DFT results

We ran DFT-PBE on trigonal sodium ferrite (NaFeO2) (P3_121) and found that its magnetization M is 0.00 μ_B/atom. Experiment gives NaFeO2 (R-3m) a saturation moment per atom of 1.25 μB (in a saturating field, pulsed-field magnetization to 25 T).